{"compound": "Ra2CrTaO6 (radium chromium tantalum oxide)", "space_group": "Fm-3m", "method": "r2SCAN+U", "largest spin magnetic moment in an atom-centered sphere [Bohr magnetons]": 2.49}
{"compound": "PuSBr", "space_group": "Pmmn", "method": "r2SCAN+rVV10", "largest spin magnetic moment in an atom-centered sphere [Bohr magnetons]": 4.74}
{"compound": "RbVBr3 (rubidium vanadium bromide)", "space_group": "P6_3cm", "method": "r2SCAN+U+rVV10", "largest spin magnetic moment in an atom-centered sphere [Bohr magnetons]": 2.54, "splitting between spin-up and spin-down bands averaged over the top 1 eV of filled states [eV]": 0.002, "average spin splitting in the lowest 1 eV of unoccupied states [eV]": 0.007, "total energy of the lowest non-AM ordering minus that of the lowest AM ordering [meV per magnetic atom]": 0.0, "observed": "ordered moment 1.53 μB (for V, neutron diffraction)"}
{"compound": "CaV5O7 (calcium vanadium oxide)", "space_group": "P2_1/m", "method": "r2SCAN+U", "largest spin magnetic moment in an atom-centered sphere [Bohr magnetons]": 2.09, "total energy of the lowest non-AM ordering minus that of the lowest AM ordering [meV per magnetic atom]": -7.6}
{"compound": "CrTi3S6", "space_group": "R-3", "method": "DFT-r2SCAN", "largest spin magnetic moment in an atom-centered sphere [Bohr magnetons]": 3.04}
{"compound": "Sn2VF6", "space_group": "C2/m", "method": "r2SCAN+U+rVV10", "largest spin magnetic moment in an atom-centered sphere [Bohr magnetons]": 2.23}
{"compound": "CsFeScSe3 (cesium iron scandium selenide)", "space_group": "Cmcm", "method": "r2SCAN+rVV10", "largest spin magnetic moment in an atom-centered sphere [Bohr magnetons]": 3.24}
{"compound": "Sr2PtIrO6 (strontium platinum iridium oxide)", "space_group": "C2/m", "method": "DFT-r2SCAN", "largest spin magnetic moment in an atom-centered sphere [Bohr magnetons]": 0.97}
{"compound": "Mn2Pd6Au intermetallic", "space_group": "Fmmm", "method": "DFT-r2SCAN", "largest spin magnetic moment in an atom-centered sphere [Bohr magnetons]": 4.17}
{"compound": "Mg2V3O8 (magnesium vanadium oxide)", "space_group": "C2/m", "method": "r2SCAN+U", "largest spin magnetic moment in an atom-centered sphere [Bohr magnetons]": 0.81}
{"compound": "Ca2CuO2Cl2", "space_group": "I4/mmm", "method": "r2SCAN+U", "largest spin magnetic moment in an atom-centered sphere [Bohr magnetons]": 0.59, "observed": "ordered moment 0.25 μB (for Cu, neutron diffraction)"}
{"compound": "Rh2Pt9Ag", "space_group": "P4/mmm", "method": "DFT-r2SCAN", "largest spin magnetic moment in an atom-centered sphere [Bohr magnetons]": 0.82}
{"compound": "Zr2MnGa8 intermetallic", "space_group": "P4/mmm", "method": "DFT-r2SCAN", "largest spin magnetic moment in an atom-centered sphere [Bohr magnetons]": 2.53}
{"compound": "MnPd8Sn2 intermetallic", "space_group": "Immm", "method": "DFT-r2SCAN", "largest spin magnetic moment in an atom-centered sphere [Bohr magnetons]": 4.23}
{"compound": "Fe3Ni3Ir2 intermetallic", "space_group": "Immm", "method": "DFT-r2SCAN", "largest spin magnetic moment in an atom-centered sphere [Bohr magnetons]": 3.04}
{"compound": "Ba2TaNbO6 (barium tantalum niobium oxide)", "space_group": "Fm-3m", "method": "DFT-r2SCAN", "largest spin magnetic moment in an atom-centered sphere [Bohr magnetons]": 0.17}
{"compound": "Cr2PdAu8 intermetallic", "space_group": "Immm", "method": "DFT-r2SCAN", "largest spin magnetic moment in an atom-centered sphere [Bohr magnetons]": 3.67}
{"compound": "Ba4Mn3ScO12 (barium manganese scandium oxide)", "space_group": "R-3m", "method": "r2SCAN+U", "largest spin magnetic moment in an atom-centered sphere [Bohr magnetons]": 2.53}
{"compound": "YIn2PuSe4", "space_group": "P2/m", "method": "r2SCAN+rVV10", "largest spin magnetic moment in an atom-centered sphere [Bohr magnetons]": 4.84}
{"compound": "ZrFeP (zirconium iron phosphide)", "space_group": "Pnma", "method": "DFT-r2SCAN", "largest spin magnetic moment in an atom-centered sphere [Bohr magnetons]": 2.31, "splitting between spin-up and spin-down bands averaged over the top 1 eV of filled states [eV]": 0.076, "average spin splitting in the lowest 1 eV of unoccupied states [eV]": 0.049, "maximum spin polarisation of the current [%]": 5, "total energy of the lowest non-AM ordering minus that of the lowest AM ordering [meV per magnetic atom]": 29}
{"compound": "Ti3Pd2Al3 intermetallic", "space_group": "Pmmm", "method": "DFT-r2SCAN", "largest spin magnetic moment in an atom-centered sphere [Bohr magnetons]": 0.86}
{"compound": "Sr2YReO6 (strontium yttrium rhenium oxide)", "space_group": "P2_1/c", "method": "DFT-r2SCAN", "largest spin magnetic moment in an atom-centered sphere [Bohr magnetons]": 0.92, "total energy of the lowest non-AM ordering minus that of the lowest AM ordering [meV per magnetic atom]": -39}
{"compound": "Tl2SrPuS4 (thallium strontium plutonium sulfide)", "space_group": "P2/m", "method": "r2SCAN+rVV10", "largest spin magnetic moment in an atom-centered sphere [Bohr magnetons]": 4.08}
{"compound": "Ge2V2O7", "space_group": "C2/c", "method": "r2SCAN+U", "largest spin magnetic moment in an atom-centered sphere [Bohr magnetons]": 1.45, "total energy of the lowest non-AM ordering minus that of the lowest AM ordering [meV per magnetic atom]": -1.8}
{"compound": "Tl2AgCrCl6", "space_group": "C2/m", "method": "r2SCAN+U+rVV10", "largest spin magnetic moment in an atom-centered sphere [Bohr magnetons]": 2.77}
{"compound": "MgInVO4", "space_group": "C2/m", "method": "r2SCAN+U", "largest spin magnetic moment in an atom-centered sphere [Bohr magnetons]": 1.58, "total energy of the lowest non-AM ordering minus that of the lowest AM ordering [meV per magnetic atom]": -1.2}
{"compound": "Ba6ZnRu2O12 (barium zinc ruthenium oxide)", "space_group": "C2/m", "method": "DFT-r2SCAN", "largest spin magnetic moment in an atom-centered sphere [Bohr magnetons]": 1.44}
{"compound": "Ag3MgCl8", "space_group": "C2/m", "method": "r2SCAN+rVV10", "largest spin magnetic moment in an atom-centered sphere [Bohr magnetons]": 0.36}
{"compound": "Y4C2Te", "space_group": "Cmcm", "method": "DFT-r2SCAN", "largest spin magnetic moment in an atom-centered sphere [Bohr magnetons]": 0.10}
{"compound": "BaMgFeF7", "space_group": "P21/c", "method": "r2SCAN+U", "largest spin magnetic moment in an atom-centered sphere [Bohr magnetons]": 4.04, "total energy of the lowest non-AM ordering minus that of the lowest AM ordering [meV per magnetic atom]": -0.4}
{"compound": "CsV2MoO8", "space_group": "P-1", "method": "r2SCAN+U", "largest spin magnetic moment in an atom-centered sphere [Bohr magnetons]": 0.49}
{"compound": "Ba2YTi3O8 (barium yttrium titanium oxide)", "space_group": "P4/mmm", "method": "r2SCAN+U", "largest spin magnetic moment in an atom-centered sphere [Bohr magnetons]": 0.45}